Calculated properties

Q: What does MS-PBEl give for InScPt2Ga2 (space group P-3m1) (at p = 2.5 GPa)?
A: The calculated band gap is 0.00 eV.

Q: What does HSE06 + SOC give for electrons in CuPt-ordered InGaP2 (space group R3m)?
A: The Seebeck coefficient at 300 K (doping 1e+18 per cm³) is -230 μV/K, the Seebeck coefficient at 300 K (doping 1e+19 per cm³) is -82 μV/K and the Seebeck coefficient at 300 K (doping 1e+20 per cm³) is -35 μV/K.

Task: estimate the PBEsol result for V11Co (space group Immm).
Answer: volume 12.6 Å³/atom

Q: What does r²SCAN give for Sc4Ni5Al (space group P4/mmm)?
A: The shear modulus is 50.0 GPa, the Young's modulus is 132 GPa, the Poisson ratio is 0.32, the density is 5.60 g/cm³, the hydrostatic bulk modulus is 124 GPa and the universal anisotropy index is 0.21.

Q: What does r2SCAN+rVV10 with HSE06 band edges give for a Ni-for-Ta substitution (NiTa) in Ag3TaS4 (space group P-43m) (remark: further charges may be stable)?
A: The unpaired electrons (charge +1) is 0.00, the unpaired electrons (charge -1) is 2 and the unpaired electrons (charge -3) is 2.

Task: estimate the r²SCAN result for YHfCu2 (space group P4/mmm).
Answer: reflectance (450 nm) 42 %, reflectance (550 nm) 46 %, reflectance (633 nm) 46 % and reflectance (650 nm) 48 %

Q: What does CHGNet 0.3.0 (machine-learned potential) give for LaNi (space group Cmcm) (under biaxial strain of -2% in the (001) plane)?
A: The volume is 22.7 Å³/atom.

Task: estimate the r2SCAN+rVV10 result for a-Si–Ca–Y–O (21.4 at.% Si, 12.2 at.% Ca, 4.6 at.% Y and 61.8 at.% O) (remark: a learned potential made the glass).
Answer: density 3.04 g/cm³

Task: estimate the r2SCAN and r2SCAN+rVV10 result for AsS2 (space group C2) (remark: signs depend on the cell's orientation).
Answer: ions' part of the Pockels coefficient (r22) 8.52 pm/V, ions' part of the Pockels coefficient (r12) 1.81 pm/V, ions' part of the Pockels coefficient (r43) 0.26 pm/V, ions' part of the Pockels coefficient (r61) 1.70 pm/V, ions' part of the Pockels coefficient (r41) 0.05 pm/V and ions' part of the Pockels coefficient (r52) 0.10 pm/V

Task: estimate the r²SCAN result for Mg2Zn3Al (space group R-3m).
Answer: bulk modulus 72 GPa

Q: What does r²SCAN give for sulfoapatite Ba10(PO4)6S?
A: The electron Frohlich coupling is 5.80, the hole Frohlich coupling is 14.2 and the mean longitudinal polar phonon is 37 meV.

Q: What does r2SCAN+rVV10 give for YSbSe3 (space group P2_1/m) (evaluated at temperature T = 600 K)?
A: The cubic forces at classical thermal displacements percent of harmonic is 27, the four phonon percent of heat carrying phonons scattering is 10 and the tunnelling percent of conductivity is 10.

Q: What does r²SCAN give for Sn on Si's site in amorphous La2Si2O7 (mean over sites, Fermi level at the valence band's top, against grey Sn and Si) (remark: the same calculation in HSE06 failed its lab check; a learned potential made the glass)?
A: The formation energy (charge +1) is 4.66 eV, the formation energy (charge 0) is 4.94 eV, the formation energy (charge -1) is 8.00 eV and the formation energy (charge -2) is 10.18 eV.

Q: What does r²SCAN give for Fr3(HSeO4)(SeO4) (space group Cm)?
A: The distance to the next valence band is 0.02 eV.

Q: What does r2SCAN+U and HSE06 give for La2NiGeO6 (space group P2_1/c)?
A: The highest polar longitudinal frequency is 676 cm-1.

Task: estimate the r²SCAN result for Lu2YBiO6 (space group R3) (cell parameters taken from Lu2BiSbO6).
Answer: lowest optical phonon at the zone centre (negative if imaginary) 66.05 cm⁻¹, mean electronic relative permittivity 4.230, long-wavelength refractive index (mean over directions) 2.057 and birefringence (extraordinary less ordinary index) -0.043

Task: estimate the r²SCAN result for Zn2InSbO6 (space group R3) (evaluated at temperature T = 300 K).
Answer: cubic forces at classical thermal displacements percent of harmonic 15, four phonon percent of heat carrying phonons scattering 12 and tunnelling percent of conductivity 7

Q: What does r2SCAN+U give for Tb5V2O12 (space group P-1)?
A: The net moment without 4f moments is 0.00 μB per formula unit.

Task: estimate the HSE06 + SOC result for electrons in B1 ZnO.
Answer: highest power factor over relaxation time (300 K) 2.0 ×10¹⁰ W/(m K² s), highest power factor over relaxation time (600 K) 5.5 ×10¹⁰ W/(m K² s) and highest power factor over relaxation time (900 K) 10 ×10¹⁰ W/(m K² s)

Q: What does r²SCAN give for Zr3NbRh2 (space group P4/mmm)?
A: The mean Bader basin volume (Zr) is 14.8 Å³, the mean Bader basin volume (Nb) is 22.1 Å³ and the mean Bader basin volume (Rh) is 22.3 Å³.

Q: What does r2SCAN+rVV10 give for Li3PO4 (100) on AlN (10-10)?
A: The work of separation is 2.32 J/m², the shortest distance across is 1.90 Å and the interface dipole is -2.48 eV.

Task: estimate the r2SCAN+rVV10 result for monolayer ZrS3 on Sb(0001).
Answer: unrelaxed work of separation 0.304 J/m², spacing 3.201 Å, work function of the contact 4.321 eV and change of vacuum level on adding the sheet 0.458 eV

Task: estimate the r2SCAN+rVV10 result for La3TiSe6 (space group Cmc2_1).
Answer: formation energy -2.00 eV/atom

Task: estimate the r2SCAN + SOC result for holes in Ag3(PF6)F2 (space group C222) (remark: The holes are so heavy that they may hop rather than move in bands, which the calculation assumes).
Answer: Seebeck coefficient at 900 K (doping 1e+18 per cm³) 829 μV/K, Seebeck coefficient at 900 K (doping 1e+19 per cm³) 631 μV/K, Seebeck coefficient at 900 K (doping 1e+20 per cm³) 433 μV/K and Seebeck coefficient at 900 K (doping 1e+21 per cm³) 231 μV/K

Q: What does GAM give for a (010)-oriented surface of Cu2ZnSnSeTe3 (space group Cm) (4.2 Å thin film) (remark: doubtful: it includes the strain energy of another functional's geometry)?
A: The surface energy is 0.22 J/m2.

Task: estimate the r2SCANh result for CaSiN2 (space group Pbca).
Answer: volume 12.0 Å³/atom
Experimentally, it has a volume of 12.11 Å³/atom (150 K, diffraction).

Task: estimate the r2SCAN+rVV10 result for AgZn6InTe8 (space group P-42m).
Answer: volume 29.4 Å³/atom

Task: estimate the r2SCAN+rVV10 result for C14H12Cl2N2O (space group P-1).
Answer: gap slope with pressure -57.7 meV/GPa, calculated gap slope with log volume 0.71 eV, calculated least direct gap slope with log volume 1.05 eV and hydrostatic bulk modulus 12.2 GPa

Task: estimate the r²SCAN result for Pb4ZnSSe4 (space group R3m).
Answer: mean electron effective mass 0.83 m_e

Task: estimate the an optimally tuned hybrid (PBE-based) result for AgCuAl2S4 (space group I-42m).
Answer: tuned share of exact exchange at short range 31.3 % and spread of the Wannier function that it's tuned on 2.08 Å²

Task: estimate the HSE06 result for BaV2F12 (space group C2).
Answer: calculated band gap 4.98 eV

Q: What does r²SCAN give for Eu2Mg3H10 (space group C2/m)?
A: The shear modulus is 27.7 GPa, the Young's modulus is 69.3 GPa, the Poisson ratio is 0.25, the density is 3.89 g/cm³, the hydrostatic bulk modulus is 46.2 GPa and the universal anisotropy index is 0.32.